DFT results

crystal  symmetry  system  experiment  method  remark  result
MgPb<sub>2</sub>SSe<sub>2</sub>  P-3m1  -  -  DFT (PBEsol)  -  elastic Debye temperature θ<sub>D</sub> 236.1 K
Cd<sub>3</sub>Zn<sub>3</sub>S<sub>2</sub>Te<sub>4</sub>  Cm  -  -  DFT (r2SCAN)  -  conduction-band effective mass 0.13 m_0
TlBi(SeO<sub>4</sub>)<sub>2</sub>  R-3  -  -  r2SCAN with spin–orbit coupling  -  valence-band spin splitting Δ<sub>v</sub> 0.00 meV; valence-band linear Rashba/Dresselhaus spin-splitting coefficient 0.00 eV Å; conduction-band spin splitting 0.00 meV; conduction-band spin-splitting coefficient α 0.00 eV Å
P-3m1 ZrS2(0001) on Pnma SrIn2O4(100)  -  -  -  r2SCAN+rVV10  -  work of separation (WoS) 0.95 J/m²; shortest interfacial contact distance 1.88 Å; interfacial dipole energy 2.63 eV
strontium cobalt ruthenium oxide (Sr<sub>2</sub>CoRuO<sub>6</sub>)  C2/m  -  -  DFT (r2SCAN)  -  calculated bandgap 0.5 eV
Ru2Al3  I4/mmm  -  -  DFT (r2SCAN)  -  lattice vibrational free energy at 50 K 48 meV/atom; lattice vibrational free energy at 100 K 47 meV/atom; lattice vibrational free energy at 200 K 37 meV/atom; lattice vibrational free energy at 298 K 18 meV/atom; lattice vibrational free energy at 600 K -82 meV/atom; lattice vibrational free energy at 1000 K -271 meV/atom
indium gallium oxide (InGaO<sub>3</sub>)  Cmc2<sub>1</sub>  +2% isotropic strain within the (010) plane  unstrained InGaO3 (P63/mmc): volume = 11.42 Å³/atom (diffraction)  SevenNet-l3i5+D3(BJ) (machine-learned potential)  -  V/N 13 Å³/atom
intermetallic CaHfCu<sub>10</sub>  Pmmm  -  -  DFT (r2SCAN)  -  formation energy -0.1 eV atom⁻¹
calcium bismuth sulfide (Ca<sub>4</sub>BiS<sub>2</sub>)  Cmcm  -  -  r2SCAN+rVV10  -  mean Bader charge on calcium atoms 1.39 e; mean Bader charge on bismuth atoms -2.04 e; mean Bader charge on sulfur atoms -1.59 e
gallium aluminum nitride (GaAlN<sub>2</sub>)  I-42d  calculated at 300 K  -  DFT (r2SCAN)  -  lattice thermal conductivity κ<sub>L</sub> of an individual 100 nm crystallite along the a axis 27 W/(m K); lattice contribution to the thermal conductivity along b within one grain of size 100 nm 27 W/(m K); phonon thermal conductivity in the c direction inside one 100 nm grain 28 W/(m K)
silver palladium gallium fluoride (AgPdGaF<sub>6</sub>)  P4<sub>2</sub>nm  -  -  r2SCAN shifted to the HSE06 gap  -  calculated energy difference ΔE (absorption onset minus band gap) 0.02 eV; direct-transition absorption onset at α = 10 × 10⁴ cm⁻¹ 2.67 eV; α<sub>dir</sub>(589 nm) 0.00 per μm; ideal PCE at 0.5 μm absorber thickness (direct transitions only) 8.0 %
intermetallic Ba<sub>2</sub>Zn<sub>3</sub>Al<sub>2</sub>  C2/m  -  -  DFT (r2SCAN)  -  wavelength of the reflectance dip 410 nm; reflectivity at the dip wavelength 52 %
strontium lead titanium oxide (SrPbTi<sub>2</sub>O<sub>6</sub>)  Amm2  -  -  DFT (r2SCAN)  -  electron mass parallel to the b-axis 0.60 m_0; a-axis electron effective mass 0.61 m_0
Sn<sub>0.889</sub>Hf<sub>0.111</sub>Se<sub>2</sub>  P-3m1  chemically disordered alloy  -  r2SCAN+rVV10  -  V/N 26 Å³/atom
LaO(NO<sub>3</sub>)  Pcca  CB electrons  -  HSE06 with spin–orbit coupling  The electrons are so heavy that they may hop rather than move in bands, which the calculation assumes  Seebeck coefficient S at T = 900 K and doping concentration 1e+18 cm⁻³ -844 μV/K; Seebeck coefficient S at T = 900 K and doping concentration 1e+19 cm⁻³ -645 μV/K; Seebeck coefficient S at T = 900 K and doping concentration 1e+20 cm⁻³ -446 μV/K; Seebeck coefficient S at T = 900 K and doping concentration 1e+21 cm⁻³ -247 μV/K
C16H12BrNO  P-1  -  -  r2SCAN+rVV10  -  main component V<sub>zz</sub> of the EFG tensor at O -12.6 ×10²¹ V/m²; η<sub>Q</sub>(O) 0.66; O NQCC (absolute value) 7.80 MHz; highest nuclear quadrupole resonance frequency of oxygen 2.18 MHz; main component V<sub>zz</sub> of the EFG tensor at N -4.76 ×10²¹ V/m²; η<sub>Q</sub>(N) 0.64
intermetallic Ta<sub>3</sub>Be<sub>2</sub>  P4/mbm  -  -  DFT (r2SCAN)  -  net spin moment 0.0 μB per atom
Ba<sub>3</sub>MgSb<sub>2</sub>O<sub>9</sub>  P-3m1  calculated at 600 K  -  DFT (r2SCAN)  -  lattice thermal conductivity along the a axis 3.0 W/(m K); lattice contribution to the b-axis thermal conductivity 3.0 W/(m K); κ<sub>lat</sub> (c axis) 2.6 W/(m K)
hafnium platinum selenide (Hf<sub>3</sub>PtSe<sub>8</sub>)  P1  P1 site ordering  -  rev-vdW-DF2  doubtful: a label or description may not fit the structure that was computed  formation energy -1.0 eV atom⁻¹
CeEuAgSi3  Fmmm  -  -  DFT (r2SCAN)  -  mean Bader charge on cerium atoms 1.45 e; mean Bader charge on europium atoms 1.34 e; mean Bader charge on silver atoms -0.76 e; mean Bader charge on silicon atoms -0.68 e
intermetallic Sc<sub>2</sub>Pd<sub>2</sub>Pb  P4/mbm  -  -  PET-OMAD-S (machine-learned potential)  -  V/N 19 Å³/atom
amorphous Sn–In–Si–O (26.8 at.% Sn, 5.8 at.% In, 1.7 at.% Si and 65.7 at.% O)  -  -  -  r2SCAN+rVV10  a learned potential made the glass  minimum thermal conductivity κ<sub>min</sub> at 300 K from the Cahill model 0.96 W/(m K); Cahill minimum lattice thermal conductivity κ<sub>min</sub> at high temperature 1.1 W/(m K); longitudinal sound velocity v<sub>l</sub> 5.24 km s⁻¹; transverse speed of sound 2.69 km s⁻¹
intermetallic Ca<sub>2</sub>MgPt<sub>4</sub>Sn<sub>3</sub>  P-4m2  -  -  DFT (r2SCAN)  -  average Bader volume of Ca 14.8 Å^3; average Bader volume of Mg 6.3 Å^3; average Bader volume of Pt 29.3 Å^3; average Bader volume of Sn 21.7 Å^3
aluminum arsenide (AlAs)  -  interstitial germanium diffusion, net charge 0  -  DFT (r2SCAN)  -  migration barrier for 3D diffusion 0.68 eV
intermetallic Y<sub>3</sub>Ag(101)  Pnma  -  -  DFT (r2SCAN)  -  γ<sub>surf</sub> 1.2 J/m²
strontium uranium tin sulfide (SrUSn<sub>2</sub>S<sub>6</sub>)  R3  -  -  r2SCAN+rVV10 shifted to the HSE06 gap  -  calculated energy difference ΔE (absorption onset minus band gap) 0.20 eV; direct-transition absorption onset at α = 10 × 10⁴ cm⁻¹ 1.80 eV; α<sub>dir</sub>(589 nm) 35 per μm; ideal PCE at 0.5 μm absorber thickness (direct transitions only) 26.5 %
intermetallic MgFe<sub>4</sub>Rh<sub>5</sub>  P4/mmm  -  -  DFT (r2SCAN)  -  J<sub>s</sub> 1.54 T; spin polarisation at the Fermi level -64 %
sodium iron oxide (NaFe<sub>2</sub>O<sub>3</sub>)  P2<sub>1</sub>/m  -  -  r2SCAN+U  -  E<sub>hull</sub> 15 meV/atom; calculated density 4.78 g/cm^3
(In<sub>0.896</sub>Sc<sub>0.104</sub>)<sub>2</sub>O<sub>3</sub>  Ia-3  chemically disordered alloy  -  DFT (r2SCAN)  -  mixing enthalpy ΔH<sub>mix</sub> 8.9 meV/atom; interaction parameter of mixing Ω<sub>mix</sub> 0.238 eV per shared site; calculated density 6.73 g/cm^3; volume in excess of the Vegard's law prediction 0.1 %
Ni2VTe2Se  P21/m  -  -  r2SCAN+rVV10  -  electronic density of states at the Fermi level N(E<sub>F</sub>) 0.40 per eV per atom
scandium titanium oxide (Sc<sub>2</sub>TiO<sub>5</sub>)  Cmc2<sub>1</sub>  hole-type charge carriers  -  HSE06 with spin–orbit coupling  -  Seebeck coefficient S at T = 300 K and doping concentration 1e+18 cm⁻³ 605 μV/K; Seebeck coefficient S at T = 300 K and doping concentration 1e+19 cm⁻³ 408 μV/K; Seebeck coefficient S at T = 300 K and doping concentration 1e+20 cm⁻³ 222 μV/K; Seebeck coefficient S at T = 300 K and doping concentration 1e+21 cm⁻³ 86 μV/K
tungsten manganese carbide (W<sub>3</sub>Mn<sub>3</sub>C)  Fd-3m  -  -  DFT (r2SCAN)  -  d ln M/d ln V 2.33; hydrostatic bulk modulus 207 GPa